Computed values

Crystal; Symmetry; Case; Theory; Result; experimental value
cubic InN; -; -; PET-OMAD-S (machine-learned potential); "mean coefficient of linear thermal expansion at T = 300 K 4.014 10⁻⁶/K; Grüneisen parameter at 300 K 0.751; heat capacity at 300 K under constant pressure 39.36 J/(mol K); 298.15 K entropy 46.18 J/(mol K)"; "InN (P63mc): heat capacity = 38.64 J/(mol K) (297 K, differential scanning calorimetry); InN (hexagonal, P63mc): standard entropy = 43.5 J/(mol K) (298 K); InN (wurtzite, P63mc): linear thermal expansion coefficient = 3.8 10⁻⁶/K (298 K)"
CsCd₄P₃; P4/mmm; temperature: 300; self-consistent phonons (a learned potential corrected by PBEsol, on DFT's structure as the potential relaxed it when warm); "vibrational free energy at 300 K (SCPH, PBEsol-corrected ML potential) -50.3 meV atom⁻¹; S_vib(300 K) from SCPH with a PBEsol-corrected MLIP 337.6 J/(mol K); dynamical stabilization temperature (SCPH, PBEsol-corrected potential) 0.0 K"; -
ZrRh₂Be; Fm3̄m; element: Be; PBEsol, harmonic, at constant volume; vibrational heat capacity at 298 K from PBEsol harmonic phonon calculations 91.2 J/(mol K); -
CsCl-type TiOs; -; -; PET-OMAD-S (machine-learned potential); "mean coefficient of linear thermal expansion at T = 300 K 6.963 10⁻⁶/K; Grüneisen parameter at 300 K 1.842; heat capacity at 300 K under constant pressure 46.34 J/(mol K); 298.15 K entropy 57.56 J/(mol K)"; -
Ti₂MoH₂; I4/mmm; element: Mo; PET-OMAD, harmonic (on a structure that the potential relaxed and DFT didn't); "edge ratio ν_high/ν_low of the lowest-lying vibrational band gap predicted by an ML potential (1 for a gapless spectrum) 3.55; zero-point energy from a machine-learned potential 112.4 meV atom⁻¹; vibrational contribution to the entropy at T = 298 K (ML potential) 84.0 J/(mol K); harmonic heat capacity at 298 K by a learned potential 74.0 J/(mol K); Mo phonon band center (MLIP) 200 1/cm; √⟨u²⟩ per Cartesian direction for Mo at T = 298 K (machine-learned force field) 0.060 Å"; -
Zr₅AlSb₃; P6₃/mcm; -; PET-MAD corrected by r2SCAN, by thermodynamic integration; "enthalpy of fusion from a DFT-corrected potential 244.8 kJ/mol; ΔV_fus/V (interatomic potential with DFT correction) 9.8 %; m.p. 1884 K"; -
HfTaCN; P4/mmm; -; PBEsol; "lowest Γ-point phonon frequency excluding acoustic modes (imaginary reported as negative) 147.0 1/cm; mean coefficient of linear thermal expansion at T = 300 K 5.763 10⁻⁶/K; linear thermal expansivity normal to the c-axis at 300 K 5.438 10⁻⁶/K; c-axis coefficient of thermal expansion (CTE) at 300 K 6.413 10⁻⁶/K; Grüneisen parameter at 300 K 1.905; heat capacity at 300 K under constant pressure 77.60 J/(mol K)"; -
1T-TiSeS; -; -; r2SCAN+rVV10, harmonic; "r2SCAN ratio of the top to the bottom of the first phonon gap (1 if gapless) 1.11; r2SCAN-calculated energy of zero-point motion 36.0 meV atom⁻¹; r2SCAN phonon entropy Sph(298 K) 91.5 J/(mol K)"; -